DFT-r2SCAN predicts that monoclinic La4CoCu2 (C2/m) has an energy above hull of 86 meV/atom, a cohesive energy of 4.07 eV/atom, a states at Fermi level of 0.89 per eV per atom, an unenhanced Sommerfeld coefficient of 14.70 mJ/(mol K²) and a density of 6.44 g/cm³. DFT-r2SCAN gives tetragonal Ca2ZnGa4Al3 (P-4m2) an energy above hull of 45 meV/atom, a cohesive energy of 3.15 eV/atom, a states at Fermi level of 0.19 per eV per atom, an unenhanced Sommerfeld coefficient of 4.6 mJ/(mol K²) and a density of 4.25 g/cm³. DFT-r2SCAN gives monoclinic SrBiO2(NO3) (Cm) an isochoric heat capacity (50 K) of 46.4 J/(mol K), an isochoric heat capacity (100 K) of 84.8 J/(mol K), an isochoric heat capacity (200 K) of 123.2 J/(mol K), an isochoric heat capacity (298 K) of 144.0 J/(mol K), an isochoric heat capacity (600 K) of 176.0 J/(mol K) and an isochoric heat capacity (1000 K) of 189.6 J/(mol K). DFT-r2SCAN gives rhombohedral MgHf2Rh4Sn (R-3m) an energy above hull of 22 meV/atom, a cohesive energy of 5.79 eV/atom, a states at Fermi level of 0.63 per eV per atom, an unenhanced Sommerfeld coefficient of 11.92 mJ/(mol K²), a density of 11.57 g/cm³ and a formation energy with spin-orbit coupling of -0.860 eV/atom. r2SCAN+rVV10 predicts that monoclinic C4H2N3O4Rb (P2_1/c) has a vibrational entropy (50 K) of 29 J/(mol K), a vibrational entropy (100 K) of 76 J/(mol K), a vibrational entropy (200 K) of 153 J/(mol K), a vibrational entropy (298 K) of 211 J/(mol K), a vibrational entropy (600 K) of 357 J/(mol K) and a vibrational entropy (1000 K) of 498 J/(mol K). PBEsol+DMFT predicts that SrRhO4 (C2/c) has an electronic heat capacity coefficient γ of 26.172 mJ/(mol K²). DFT-r2SCAN predicts that wadsleyite-type Zn2SiO4 has a vibrational entropy (50 K) of 5.6 J/(mol K), a vibrational entropy (100 K) of 27.3 J/(mol K), a vibrational entropy (200 K) of 77.7 J/(mol K), a vibrational entropy (298 K) of 122.5 J/(mol K), a vibrational entropy (600 K) of 223.3 J/(mol K) and a vibrational entropy (1000 K) of 306.6 J/(mol K). In experiments on Zn2SiO4 (R-3), the standard entropy is 31.4 cal/(mol K) (single crystal, 298.15 K). PBEsol+DMFT gives TaNbB4 (Pmma) (2 + 2 superlattice) an electronic heat capacity coefficient γ of 4.920 mJ/(mol K²). DFT-r2SCAN predicts that Mg5Au (P-62m) has an energy above hull of 67 meV/atom, a cohesive energy of 2.22 eV/atom, a states at Fermi level of 0.26 per eV per atom, an unenhanced Sommerfeld coefficient of 3.66 mJ/(mol K²), a density of 4.44 g/cm³ and a formation energy with spin-orbit coupling of -0.229 eV/atom. PBEsol+DMFT gives rhombohedral NiTe (R-3m) an electronic heat capacity coefficient γ of 4.146 mJ/(mol K²). DFT-r2SCAN gives amorphous Co60Fe19B16Si5 (remark: a learned potential made the glass) a vibrational entropy at 300 K of 3.05 k_B per atom and a zero-point energy of 47.2 meV/atom. r2SCAN+U, harmonic gives cubic Cu6CoO8Cl (Fm-3m) (element: Co) a ratio of the lowest phonon gap's upper edge to its lower (1 if there is no gap) by r2SCAN+U of 1, a zero-point energy by r2SCAN+U of 62.3 meV per atom, a vibrational entropy at 298 K by r2SCAN+U of 328 J/(mol K), a mean frequency of Co's vibrations by r2SCAN+U of 193 cm⁻¹, a mean force constant of Co by r2SCAN+U of 139 N/m and a root-mean-square displacement of Co along one axis at 0 K by r2SCAN+U of 0.0405 Å. PBEsol+DMFT gives the (100) surface of ScRuCoP2 (I-4m2) (5.7 Å film) an electronic heat capacity coefficient γ of 11.005 mJ/(mol K²). DFT-r2SCAN gives amorphous Fe62B28Si10 (remark: a learned potential made the glass) a vibrational entropy at 300 K of 2.65 k_B per atom and a zero-point energy of 56.4 meV/atom. DFT-r2SCAN gives CaMnAs2 (P4/nmm) an energy above hull of 25 meV/atom, a cohesive energy of 3.64 eV/atom, a states at Fermi level of 0.16 per eV per atom, an unenhanced Sommerfeld coefficient of 1.56 mJ/(mol K²) and a density of 4.83 g/cm³. DFT-r2SCAN predicts that chalcopyrite ZnGeP2 (I-42d) has a volume at 300 K of 20.06 Å³/atom, a density at 300 K of 4.14 g/cm³, a static bulk modulus of 84 GPa, a bulk modulus at 0 K of 83 GPa, a bulk modulus at 300 K of 82 GPa and a heat capacity at constant pressure at 300 K of 88.0 J/(mol K). Experiment gives ZnGeP2 (I-42d) a volume of 20.05 Å³/atom (diffraction), a density of 4.04 g/cm³ (chalcopyrite, 298 K), a bulk modulus of 79 GPa (energy-dispersive x-ray diffraction in a diamond anvil cell) and a heat capacity of 92.8 J/(mol K) (single crystal).